compound & symmetry & case & functional & remark & result & observed \\
\hline
TaNb2V & P4/mmm & - & r2SCAN & - & resistivity–mean free path product along the worst axis 11.3 ×10⁻¹⁶ Ω m² & - \\
silver tetrabromomercurate(II) & I-42m & neutral interstitial argon atom (Ar_i), 35-atom cell, from the pure elements & r2SCAN+D4 & doubtful: it includes the strain energy of another functional's geometry & formation energy E_f 0.53 eV & - \\
Hf3Ru2Pt & P4/mmm & - & PBEsol & - & lowest zone-center optical phonon frequency (negative if imaginary) 58.34 cm-1 & - \\
Nb3In & Pm-3n & - & HSE12s & - & density of states within about 0.4 eV of the Fermi energy 1.105 states/eV per atom & - \\
RhPd3Ge4 & Pm & - & r2SCAN & - & a-axis length 5.731 angstrom; lattice constant b 3.511 angstrom; cell parameter along the c axis 6.293 angstrom & - \\
RbBa2PCl2 & P-3m1 & - & r2SCAN+rVV10 & - & volume 34.9 Å^3/atom & - \\
Pb3Zr2TiO9 & Cm & - & r2SCAN & signs depend on the cell's orientation & electro-optical coefficient r11 -18.7 pm/V; electro-optical coefficient r51 18.7 pm/V; electro-optical coefficient r42 13.5 pm/V; electro-optical coefficient r23 8.07 pm/V; electro-optical coefficient r33 5.86 pm/V; electro-optical coefficient r53 5.05 pm/V & - \\
TiO2(101) (P42/mnm) on top of Rh(111) & - & - & r2SCAN+rVV10 & an idealized interface; this method failed its lab check & reciprocal of the frozen-ion interface capacitance per unit area -1.5 m²/F; EOT adder in the frozen-ion approximation -0.5 angstrom & - \\
Mg2Ag3In & P-3m1 & - & PBEsol & - & computed E_g 0.00 eV & - \\
YPd2Bi & Pmmn & - & r2SCAN & - & DOS at the Fermi level (SOC included) 0.17 per eV per atom & - \\
Ga3AlN3P & R3m & - & LDA & - & enthalpy of formation -0.68 eV per atom & - \\
LiSr2Nb5O10 & Cmc21 & - & a fit to the RPA's screening (on r2SCAN's bands) & - & inverse range of the dielectric screening 1.37 Å⁻¹ & - \\
SrMg2(AsO4)2 & P-1 & - & r2SCAN & - & root-mean-square displacement of Sr along one axis at 0 K 0.042 angstrom; root-mean-square displacement of Mg along one axis at 0 K 0.052 angstrom; root-mean-square displacement of As along one axis at 0 K 0.036 angstrom; root-mean-square displacement of O along one axis at 0 K 0.059 angstrom & - \\
IGZO & R3m & substitutional tungsten impurity at the zinc site (W_Zn) & HSE06 & - & mean phonon energy ħω for hole capture at q = +3 78 meV & - \\
Sn2PtSe6 & P-31m & +1.5% biaxial strain in the (0001) plane, other dimensions held & rVV10 & - & lowest zone-center optical phonon frequency (negative if imaginary) 48.05 cm-1 & - \\
Y6NiGe2 & P-62m & +2% biaxial strain in the (10-10) plane & r2SCAN & - & cell parameter along the c axis 4.315 angstrom; ρ_calc 5.327 g/cm³; mean NN distance 3.000 angstrom; minimum first-shell distance around Y 2.921 angstrom; longest Y bond length in the first coordination shell 3.552 angstrom; strain perpendicular to the (10-10) plane -2.246 % & - \\
Hf4BN3 & Pm-3m & - & PBEsol+SOC & - & phonon energy at which the cumulative resistivity at 77 K reaches 50% of its total 14 meV & - \\
wurtzite GaN & P63mc & As on N's site next to Cd on Ga's site & HSE06 & As_N–Cd_Ga can rearrange into a lower defect & binding energy ((As_N–Cd_Ga) (q = +1) from As_N (q = +1) + Cd_Ga (q = 0), positive if bound) 0.95 eV; binding energy ((As_N–Cd_Ga) (q = 0) from As_N (q = 0) + Cd_Ga (q = 0), positive if bound) 0.85 eV; binding energy ((As_N–Cd_Ga) (q = -1) from As_N (q = 0) + Cd_Ga (q = -1), positive if bound) -0.19 eV & - \\
SrCuIrO5 & C2/c & - & r2SCAN & - & inverse volume compressibility 102 GPa & - \\
ordered Ta0.5Nb2.5Ir & I4/mmm & - & r2SCAN & - & lowest zone-center optical phonon frequency (negative if imaginary) 47.86 cm-1 & - \\
IrP2O7 & P-1 & - & r2SCAN and HSE06 & - & static k value 6.8 & - \\
ordered ZnSnSb0.5P1.5 & C2 & - & r2SCAN+rVV10 & - & NN Zn–P separation 2.37 angstrom; NN Sn–P separation 2.52 angstrom; NN Zn–Sb separation 2.61 angstrom & - \\
Fe3Pb2 & R-3m & - & r2SCAN & - & largest site-resolved magnetic moment 2.77 μ_B; volume magnetization μ_0M 1.02 T; magnitude of the spin polarization at the Fermi level 41 %; energy gain of the FM state over the most stable alternative spin configuration 36 meV per magnetic atom & - \\
C18H28Cl4N4O10S2Zn & P-1 & (010) surface, ending in 2 H (out of 3 H) over H (out of 3 H) and H & r2SCAN+rVV10 & - & surface energy γ 0.13 J/m^2 & - \\
Zr7Mo & I4/mmm & - & r2SCAN & - & density of states within about 0.2 eV of the Fermi energy 1.480 states/eV per atom & - \\
Sc3Rh4Sn & R-3m & - & r2SCAN & - & Sc 3d electron count per atom (filled states) 1.8; occupied Sc 3d band centre relative to E_F -2.85 eV; Rh 4d electron count per atom (filled states) 8.4; occupied Rh 4d band centre relative to E_F -3.01 eV; Sn 5s electron count per atom (filled states) 1.3; occupied Sn 5s band centre relative to E_F -8.77 eV & - \\
MgBe4S2Se3 & Imm2 & - & r2SCAN & - & lowest zone-center optical phonon frequency (negative if imaginary) 65.81 cm-1; direction-averaged optical dielectric constant 5.106; n_∞ (orientational average) 2.260 & - \\
perovskite cadmium titanium oxide & Pnma & +0.8% uniaxial strain along [001] & r2SCAN & - & computed E_g 2.61 eV & unstrained CdTiO3 (Pnma): band gap 2.8 eV (powder, diffuse reflectance) \\
HfZrO & P3m1 & - & PBEsol & - & volume 15.3 Å^3/atom & - \\
Na3Y2PuO6 & C2/m & - & HSE06 & - & computed E_g 2.95 eV & - \\
Ba2Ag2ZnO2Se2 & Cmce & hole carriers & HSE06+SOC & - & largest ratio of power factor to scattering time at 600 K with a thermopower of at least 100 μV/K in magnitude 14 ×10¹⁰ W/(m K² s) & - \\
La4Bi2O (001) & I4/mmm & - & r2SCAN & - & surface energy γ 0.40 J/m^2 & - \\